First-principles data

With r²SCAN, we obtain for Nb5Ir4Pt (space group P4/mmm, No. 123) a calculated E_g of 0.00 eV.

With Boltzmann equation in r2SCAN+rVV10, we obtain for Ba4In2Te2Se5 (space group P4/mbm) an off-diagonal share of the lattice thermal conductivity at room temperature from r2SCAN Boltzmann transport of 12.00 %, an anisotropy factor κ_lat(max)/κ_lat(min) at room temperature from the BTE with the r2SCAN meta-GGA of 1.02, a lattice thermal conductivity along the least conductive direction at room temperature (BTE, r2SCAN) of 1.00 W/m·K, a ⟨Γ/ω⟩ (phonon BTE, r2SCAN, 300 K) of 1.80 % and a r2SCAN BTE lattice thermal conductivity at room temperature, averaged over x, y and z of 1.01 W/m·K.

With r2SCAN+rVV10, we obtain for LiTaI6 (space group R-3, No. 148) a crystallographic density D_x of 5.64 g/cc, an E_hull (compound itself excluded from the hull) of 37 meV/atom and a cohesion energy of 3.04 eV atom⁻¹.

With r²SCAN, we obtain for lithium orthomolybdate (Li2MoO4) (space group R-3, No. 148) a lattice constant a of 14.309 Å and a unit-cell edge length c of 9.535 Å. As measured, Li2MoO4 (R-3) has a = 14.24 Å.

With r²SCAN, we obtain for Co2Zr3B2N3 (space group I4/mmm) a color coordinate L* of 70, an a* of 1, a CIE 1976 b* coordinate of -3 and a CIELAB chroma of 3.

With HSE06+SOC, we obtain for MgAl2Si2 (space group P-3m1, No. 164) a ratio of electrical conductivity to relaxation time at room temperature without doping of 52 ×10¹⁸ per Ω m s, a ratio of electrical conductivity to relaxation time at 600 K without doping of 58 ×10¹⁸ per Ω m s and a ratio of electrical conductivity to relaxation time at 900 K without doping of 67 ×10¹⁸ per Ω m s.

Calculations on silver aluminium diselenide (AgAlSe2) (space group P3m1, No. 156) (+0.5% uniaxial deformation along [1-100]) with PBEsol+D3(BJ) yield a calculated E_g^dir of 0.952 eV. In experiments on unstrained AgAlSe2 (I-42d), the band gap is 2.7 eV (powder, diffuse reflectance).

Calculations on Sc3Zn2Ga (space group P-3m1) (+1.6% biaxial strain in the (0001) plane, other dimensions held) with r²SCAN yield an avg. NN distance r_NN of 2.844 Å, a min. Zn–1NN distance of 2.822 Å and a first-shell Zn bond distance (max.) of 3.414 Å.

Calculations on Rb4BeAs2 (space group R-3m, No. 166) with r2SCAN+rVV10 shifted to the HSE06 gap yield a n_o(589 nm) of 2.36 and a refractive index n_c at 589 nm of 2.81.

Calculations on Li2ReBr6 (space group R-3, No. 148) with DD-r2SCANH (remark: not the ground state) yield a calculated E_g of 3.53 eV.

With r²SCAN, we obtain for SrZn2GaGe (space group Imm2, No. 44) a plasma energy ħω_p of 4.48 eV, an rms electron group velocity at E_F of 8.83 ×10⁵ m/s, a resistivity–mean free path product (ρλ) of 23.2 ×10⁻¹⁶ Ω m², a lowest plasma frequency ω_p of 2.62 eV, an ω_p,max of 5.32 eV and a best-axis ρλ of 17.1 ×10⁻¹⁶ Ω m².

With r²SCAN, we obtain for La2IrPd3As4 (space group P-4m2, No. 115) an on-site magnetic moment m_Ir of 0.19 μ_B.